DFT results

YBO3 (R-3c, #167) / an estimate of Ce³⁺'s light (PBEsol ΔSCF and a learned potential's force constants) / estimated Stokes shift of Ce³⁺ 0.15 eV / estimated width of each of Ce³⁺'s two emission bands at 300 K 167 meV
Ba3Zn4Ga2 (C2/m) / r2SCAN / elastic constant (C44) 15.8 GPa / elastic constant (C55) 13.9 GPa / elastic constant (C66) 6.6 GPa / elastic constant (C15) 2.2 GPa / elastic constant (C25) -6.9 GPa / elastic constant (C35) 1.3 GPa
hexagonal TaSi2(10-10)/orthorhombic Pb3O4(100) stack / r²SCAN+rVV10 (remark: this method failed a lab check: work of separation) / work of separation 2.92 J/m²
In6AuGe2 (P-62m, #189) / r2SCAN / electrons per atom (filled shells, Ge 4s) 1.5 / band centre from the Fermi level (filled shells, Ge 4s) -7.95 eV / electrons per atom (filled shells, Ge 4p) 2.7 / band centre from the Fermi level (filled shells, Ge 4p) -3.13 eV
Li2SrBaSb2 (P-3m1, #164) / PBEsol / hole mass (harmonic mean over directions) 0.167 m_e
Fe2O3H3Cl (P2_1/c, #14) / r²SCAN+U / electrons per atom (filled shells, Cl 3p) 5.6 / band centre from the valence band top (filled shells, Cl 3p) -3.63 eV
BeZnSe2 (Pmn2_1, #31), at 300 K / r2SCAN / frequency below which heat is carried in 100 nm grains (50%) 72 cm-1 / frequency below which heat is carried in 100 nm grains (90%) 162 cm-1
Ag4Mg5 (P6_3/mcm, #193) / r2SCAN / absorption of a small sphere in water (400 to 700 nm) 11 μm²/μm³ / absorption of a small sphere in water (700 to 1350 nm) 2.3 μm²/μm³
Pt5Fe (P-62m, #189) / r²SCAN + spin-orbit coupling / magnetic anisotropy constant -5.05 MJ/m³ / magnetic anisotropy energy -2.8 meV per magnetic atom / spin magnetisation 0.69 T
Zr3MgN (C2/m, #12) / r2SCAN / theoretical band gap 0.00 eV
Co3NbTi2 (Imma, #74) / r2SCAN / density 7.34 g/cm³ / energy above competing phases 10 meV/atom / cohesive energy 5.30 eV/atom / states at Fermi level 0.55 per eV per atom
Nb2PbBaN2O4 (I4mm, #107) / HSE06 (remark: doubtful: it includes the strain energy of another functional's geometry) / energy of mixing from PbNbNO2 and BaNbNO2 in the I4cm structure -0.221 meV/atom
Zr2MnS4 (C2/m, #12) / r2SCAN / largest spin moment within a sphere 4.06 μB
Zr2N2O (I4/mmm) / PBEsol+U (remark: doubtful) / mean electron mass 0.32 electron masses
C5H4O2N2 (P21/m) / r²SCAN+rVV10 / volume 9.4 Å³ per atom [measured: volume 10.17 Å³/atom (293 K, diffraction)]
Li2KF3 (I4/mmm, #139) / PBEsol / energy of formation -2.87 eV per atom